Computed values

crystal, symmetry, functional, remark, bulk modulus [GPa], measured
tetragonal ordered Mg0.2Zn0.8Rh, P4/mmm, r²SCAN, -, 177, -
Li2Zn2AsP, Cm, GGA-PBEsol, -, 67, -
BaAgO2, P4/mmm, r²SCAN, -, 96, -
Sc7Zr2S11, P-1, r2SCAN+rVV10, -, 95, -
triclinic TaV2O6, P1, r2SCAN+U, -, 157, -
orthorhombic La4Ni3Sn8, Pmm2, r2SCAN+rVV10, -, 76, -
CsAg3Hg2SnAs4Se12, P-42c, r2SCAN+rVV10, -, 29, -
trigonal MnCo3GaAl, P3m1, r²SCAN, -, 168, -
orthorhombic CaZrO3, Pnma, r²SCAN, -, 164, "bulk modulus 154 GPa (GdFeO3-type perovskite, isothermal, from high-pressure compression)"
tetragonal Li2O, P42/mnm, r²SCAN, -, 71, "Li2O (antifluorite (alpha), Fm-3m): bulk modulus 75 GPa (powder XRD under pressure)"
hexagonal SrMg6In4, P-6m2, r²SCAN, -, 41, -
hexagonal CdZnSn, P63mc, GGA-PBEsol, -, 56, -
Mg6Rh2Pd, P-3m1, r²SCAN, -, 82, -
MgYAu2, Fm-3m, GGA-PBEsol, -, 95, -
PdAu4Al, Amm2, EAM (force field), -, 149, -
orthorhombic La2Pd8As, Amm2, r²SCAN, -, 125, -
SrCaNCl, P-3m1, SG4, -, 56, -
tetragonal NiOs2O6, P42/mnm, r2SCAN+U, -, 229, -
orthorhombic HgTa2O6, Pbcn, r2SCAN+rVV10, -, 131, -
monoclinic Ni3Ir2Zn2, C2/m, r²SCAN, -, 202, -
rhombohedral CaFeSb2O6, R3, GGA-PBEsol, doubtful, 77, -
trigonal Pt2Ag, P-3m1, r²SCAN, -, 207, -
orthorhombic Co3Ga2Ge, Cmmm, r²SCAN, -, 186, -
orthorhombic ZnScAlS4, Imma, r²SCAN, -, 86, -